Computed values

Compound & Space group & System & Functional & Remark & Result & experiment \\
\hline
Sc2FePtC & P4/mmm & - & r²SCAN & - & 3d-projected electron count per Sc site in the occupied bands 1.8; barycentre of the filled part of the Sc 3d band referenced to the Fermi energy -2.48 eV; 3d-projected electron count per Fe site in the occupied bands 6.7; barycentre of the filled part of the Fe 3d band referenced to the Fermi energy -2.31 eV; 5d-projected electron count per Pt site in the occupied bands 9.1; barycentre of the filled part of the Pt 5d band referenced to the Fermi energy -3.19 eV & - \\
C3H12BN & R3m & at 3 GPa & rVV10 & - & theoretical electronic band gap 6.48 eV & - \\
K$_{2}$CdSnTeSeS$_{2}$ & Cc & - & r2SCANh, of the electrons alone, at long wavelengths & - & birefringence Δn 0.216; refractive index (RI) 2.113 & - \\
ordered LaRuGe$_{0.5}$Si$_{0.5}$ & P4mm & - & PBEsol & - & wavenumber of the lowest-lying optical phonon at the Brillouin zone centre (negative if imaginary) 97.24 cm^-1; phonon-induced electrical resistivity parallel to the basal plane at room temperature 58.68 micro-ohm cm; phonon-limited electrical resistivity ρ$_{c}$ at room temperature 39.17 micro-ohm cm; e-ph coupling constant 0.477; electron MFP at room temperature 3.211 nm & - \\
Ta3Te4 & P63/m & face: (1 0 0), rich: Ta & r2SCAN+rVV10 & - & surface energy of the most stable (100) termination in the Ta-rich limit 0.24 J m-2; work function of the most stable (100) termination in the Ta-rich limit 4.56 eV & - \\
KAuAsS$_{3}$ & C2/m & - & r2SCAN+rVV10 shifted to the HSE06 gap & - & refractive index for 589 nm light polarised at an angle of 13° to the a-axis 2.56; refractive index at 589 nm at 14° to the c axis 2.68; b-axis refractive index at 589 nm 2.77 & - \\
LaRuGeN & P4/nmm & - & r²SCAN & - & 4s-projected electron count per Ge site in the occupied bands 1.2; barycentre of the filled part of the Ge 4s band referenced to the Fermi energy -9.09 eV; 4p-projected electron count per Ge site in the occupied bands 2.4; barycentre of the filled part of the Ge 4p band referenced to the Fermi energy -3.78 eV; 2p-projected electron count per N site in the occupied bands 4.0; barycentre of the filled part of the N 2p band referenced to the Fermi energy -3.41 eV & - \\
MoFe4Rh & F-43m & - & r²SCAN & - & volume dependence of the magnetic moment, ∂ln m/∂ln V 1.13; inverse volume compressibility 192 GPa & - \\
MnCu$_{4}$In & P6$_{3}$mc & - & r²SCAN & - & density 8.55 g/cm³; energy relative to competing phases -11 meV atom⁻¹; E$_{coh}$ per atom 3.60 eV atom⁻¹; DOS(E$_{F}$) 0.27 per eV per atom & - \\
2H-cadmium iodide & - & - & HSE06 & - & theoretical min. direct gap 3.65 eV & CdI2 (P63mc): smallest direct gap 3.8 eV (at an unstated temperature, by optical reflectivity, on a single crystal) \\
ordered Ta$_{0.5}$Nb$_{1.5}$InC & P3m1 & - & r²SCAN & - & interband imaginary permittivity ε″ at 0.5 eV 24; interband imaginary permittivity ε″ at 0.75 eV 24; interband imaginary permittivity ε″ at 1 eV 39; interband imaginary permittivity ε″ at 1.25 eV 22; interband imaginary permittivity ε″ at 1.5 eV 14; interband imaginary permittivity ε″ at 2 eV 16 & - \\
wolframite-type ScTaO4 & P2/c & neutral Ta vacancy, Ta-rich & r²SCAN & - & defect formation energy 15.95 eV & - \\
Rb$_{2}$Sn$_{2}$Ge$_{2}$O$_{7}$ & P-3m1 & - & r2SCAN+SOC & - & electronic band gap at the r2SCAN+SOC level 3.00 eV & - \\
cubic CaF$_{2}$(110) covered by orthorhombic perovskite SrRuO$_{3}$(100) & - & - & r2SCAN+rVV10 & this method failed a lab check: work of separation & W$_{sep}$ 1.11 J m-2 & - \\
Mg$_{2}$Ir$_{2}$Ge & Immm & - & r²SCAN & - & ρλ figure of merit along the worst transport axis 19.3 ×10⁻¹⁶ Ω m² & - \\
Ba$_{3}$Si$_{4}$P$_{6}$ & P2$_{1}$/m & - & r²SCAN & - & volume per atom 24.4 Å³ per atom & volume 23.99 Å³/atom (diffraction) \\